Calculated properties

antipolar orthorhombic ZrO2, Cr_Zr; r²SCAN with HSE06 band edges; unpaired electrons (charge +2) 0.00; unpaired electrons (charge +1) 1; unpaired electrons (charge 0) 2; unpaired electrons (charge -1) 3; unpaired electrons (charge -2) 4
InAlP2Se8 (space group P222); r²SCAN+rVV10; electron mass (along b) 2.1 m_e; electron mass (along a) 3.9 m_e; electron mass (along c) 4.4 m_e
K3Sr3AlP4 (space group P63mc); r²SCAN+rVV10; formation energy -0.98 eV per atom
MnFe4Al3 (space group P4/mmm); DFT (r2SCAN); reflectance (450 nm) 51 %; reflectance (550 nm) 55 %; reflectance (633 nm) 56 %; reflectance (650 nm) 56 %
TlW(PO4)2 (space group P-1); r²SCAN+U; electron mass (at 15° from a) 1.5 m_e; electron mass (at 13° from the normal to the ac plane) 4.2 m_e; electron mass (at 8° from c) 9.1 m_e
CaAl12Si4O27 (space group P-3), holes; HSE06 + spin-orbit coupling (remark: The holes are so heavy that they may hop rather than move in bands, which the calculation assumes); Seebeck coefficient at 300 K (doping 1e+18 per cm³) 790 μV/K; Seebeck coefficient at 300 K (doping 1e+19 per cm³) 591 μV/K; Seebeck coefficient at 300 K (doping 1e+20 per cm³) 393 μV/K; Seebeck coefficient at 300 K (doping 1e+21 per cm³) 195 μV/K
WTeSe(100) surface (space group C2/m); r²SCAN+rVV10; surface energy 0.17 J/m²
SrCo2GeP (space group Fmm2), Fmm2 order; MACE-MPA-0 (machine-learned potential); formation energy -0.63 eV per atom
ScZr2Au3 (space group Cmmm); DFT (r2SCAN); volume 19.9 Å³ per atom
Pnma Ni2Ge(001) on I4/mmm Ba2ZrS4(001); r²SCAN+rVV10; shortest distance across 2.13 Å; interface dipole 1.76 eV
BeCN2 (space group I-4m2); an optimally tuned hybrid (PBE-based); calculated excess of the least direct gap over the band gap, by the optimally tuned hybrid 0.53 eV; tuned share of exact exchange at short range 33.8 %; spread of the Wannier function that it's tuned on 1.14 Å²
Hf2ON2 (space group P1); DFT (r2SCAN); elastic constant (C24) -1.4 GPa; elastic constant (C25) -0.1 GPa; elastic constant (C26) -6.9 GPa; elastic constant (C34) 1.4 GPa; elastic constant (C35) 1.9 GPa; elastic constant (C36) 8.1 GPa
HfMn6Ge6 (space group P6/mmm); DFT (r2SCAN); mean phonon frequency (Hf) 107 cm-1; mean phonon frequency (Mn) 237 cm-1; mean phonon frequency (Ge) 174 cm-1
Fm-3m Pt(100) on C2/c CaGa4O7(110), fit 2; r²SCAN+rVV10 (remark: this method failed a lab check: work of separation); work of separation 1.78 J/m²
BiMnO3 (space group Cc); hybrid DFT (HSE06); sizes of the largest moments within atomic spheres (Mn) 3.41 μB; vs experiment: BiMnO3 (monoclinic perovskite, C2): ordered moment = 3.2 μB (for Mn, 20 K, neutron powder diffraction)
NiCO3·5H2O (space group P-1); r²SCAN+rVV10; calculated band gap 3.02 eV
Zn(0001)/KBr(001) (rock salt structure) stack; r²SCAN+rVV10 (remark: this method failed a lab check: a work of adhesion's change between two substrates); work of separation 0.30 J/m²; work of adhesion (at most twice the metal's surface energy) 0.30 J/m²; contact angle 119 degrees
Rb2TiWN4 (space group I-4); DFT (r2SCAN); volume 18.6 Å³ per atom
C5H6N4O4 (space group P2_1/c); r²SCAN+rVV10; formation energy -0.09 eV per atom
cubic Rb2SnI6; r²SCAN + spin-orbit coupling; valence spin splitting 0.00 meV; valence spin splitting coefficient α 0.00 eV Å; conduction spin splitting 0.00 meV; conduction spin splitting coefficient α 0.00 eV Å
Li2PdO2 (space group Immm), Pd_i; hybrid DFT (HSE06); transition level above valence band (0/-1) 2.43 eV; transition level below conduction band (0/-1) 0.77 eV
WSTe (space group Imm2), atomically thin sheet, 1 layer; HSE06+D3(BJ); calculated smallest direct gap 1.692 eV; hole mass (harmonic mean over directions) 0.393 m_e
mullite-type Bi2Fe4O9; vdW-DF3-opt2; volume 13.5 Å³ per atom; vs experiment: volume = 13.34 Å³/atom (diffraction)
NaBaSbS3 (space group P2_1/c), hole carriers; r²SCAN + spin-orbit coupling; Seebeck coefficient at 600 K (doping 1e+18 per cm³) 637 μV/K; Seebeck coefficient at 600 K (doping 1e+19 per cm³) 439 μV/K; Seebeck coefficient at 600 K (doping 1e+20 per cm³) 248 μV/K; Seebeck coefficient at 600 K (doping 1e+21 per cm³) 85 μV/K